Computed values

* β-LiAl (110), 15.7 Å film: GGA-PBE calculated band gap 0.0 eV; vs expt.: bulk LiAl (NaTl type, Fd-3m): band gap = 0 eV (metallic, no gap)
* KF (Fm-3m), at 5 GPa: GGA-PBE (remark: without LO-TO splitting) highest zone-center phonon 227 cm⁻¹; vs expt.: KF (Fm-3m) at ambient pressure: highest zone-centre phonon = 185.8 cm⁻¹
* CsNb2Cl7 (P2/c): r²SCAN+rVV10 magnetic moment 0.0 μB per atom
* InVO4 (I4_1/a, no. 88): GGA-PBEsol static dielectric constant 21
* GaCCl (P-3m1), sheet, 1 layer: DFT-LDA cleavage energy 0.2 J/m²
* ScBeC (P6_3/mmc, no. 194): r²SCAN formation energy -0.5 eV per atom
* Co5NiPt2 (Amm2): r²SCAN density 12.87 g/cm³, energy above competing phases 0 meV/atom, cohesive energy 5.07 eV/atom, states at Fermi level 0.60 per eV per atom
* Fe3(HPO4)(H2PO4)(OH)6 (Cm, no. 8): r²SCAN+U+rVV10 calculated least direct gap 2.53 eV
* Bi2TeS2 (R3m): HSE06+D3 magnetic moment 0.0 μB per atom
* Li2TbN2 (I4/mmm, no. 139): r²SCAN volume 10 Å³ per atom
* HfFe6Ga6 (C2/m), double counting: fixed, kelvin: 600: PBEsol+DMFT at 600 K with a fixed double counting, paramagnetic paramagnet's gap by DMFT 0.0 eV, paramagnet's largest lasting local moment along one axis by DMFT 1.5 μB, largest instantaneous local moment along one axis by DMFT 2.22 μB
* EuRh2As2 (I4/mmm, no. 139): r²SCAN volume 19 Å³ per atom